DFT results

| formula | symmetry | lab value | theory | remark | result |
|---|---|---|---|---|---|
| Zn3Al24O40 | Cm, No. 8 | - | DFT (r2SCAN) | - | density 3.92 g/cm³; energy above competing phases 78 meV/atom; cohesive energy 6.10 eV/atom; states at Fermi level 0.14 per eV per atom |
| Sr2MnGaTe5 | Cmc21 | - | r2SCAN+rVV10 | metallic, and in good metals electrons carry most of the heat | bulk over shear modulus 1.89; longitudinal sound speed 2.96 km/s; transverse sound speed 1.65 km/s; mean sound speed 1.84 km/s; Debye temperature 173 K; minimum lattice thermal conductivity 0.35 W/(m K) |
| Ti5Al2C3 | R-3m, No. 166 | - | DFT (r2SCAN) | - | highest phonon energy 88 meV |
| fingerite (Cu11V6O26) | - | - | r2SCAN+U | - | largest atomic moment 0.66 μB; magnetisation 0.00 T; lead of parallel spins over the best other order -19 meV per magnetic atom |
| LaRu2SnP | P4/nmm, No. 129 | - | DFT (r2SCAN) | - | resistivity times mean free path along worst axis 24.6 ×10⁻¹⁶ Ω m² |
| La3Al5O12 garnet | - | - | an estimate of Ce³⁺'s light (r2SCAN+U ΔSCF and a learned potential's force constants) | - | estimated Stokes shift of Ce³⁺ 0.35 eV; estimated width of each of Ce³⁺'s two emission bands at 300 K 263 meV |
| CuNiSn4 | P4/mmm, No. 123 | - | DFT (PBEsol) | - | lowest optical phonon at the zone centre (negative if imaginary) 61.33 cm⁻¹; resistivity from phonons at 300 K (in the basal plane) 11.24 μΩ cm; resistivity from phonons at 300 K (along c) 9.605 μΩ cm; electron-phonon coupling constant λ 0.361; electrons' mean free path at 300 K 11.29 nm |
| Na2BeSi2O6 | Fdd2 | - | r2SCAN + SOC | - | valence spin splitting 0.00 meV; conduction spin splitting 0.00 meV |
| V4Ni | C2/m, No. 12 | - | r2SCAN+rVV10 | - | formation energy -0.06 eV per atom |
| Sr(NO2)2·H2O | P21, No. 4 | - | hybrid DFT (HSE06) | - | calculated least direct gap 4.20 eV; calculated band gap with spin-orbit coupling 4.20 eV |
| CoInNbS3 | P21/m, No. 11 | - | DFT (r2SCAN) | - | nearest neighbours (Co–S) 2.24 Å; nearest neighbours (Nb–S) 2.40 Å; nearest neighbours (In–S) 2.92 Å |
| K2HgBr2Cl2 | C2/m | - | SOGGA | - | calculated band gap 2.04 eV |
| Zr8ZnC4 | I4/m, No. 87 | - | DFT (r2SCAN) | - | reflectance (450 nm) 40 %; reflectance (550 nm) 40 %; reflectance (633 nm) 44 %; reflectance (650 nm) 45 % |
| barium metatantalate | P-31m, No. 162 | - | DFT (r2SCAN) | - | formation energy -3.29 eV per atom |
| Ca4Cu3In | Pmm2, No. 25 | - | DFT (r2SCAN) | - | resistivity times mean free path along worst axis 26.5 ×10⁻¹⁶ Ω m² |
| β-cesium sulphate | - | a = 8.218, b = 6.244, c = 10.916 Å (diffraction, on the paper's own axes) | AM05 | - | lattice constant a 8.437 Å; lattice constant b 6.276 Å; lattice constant c 11.050 Å |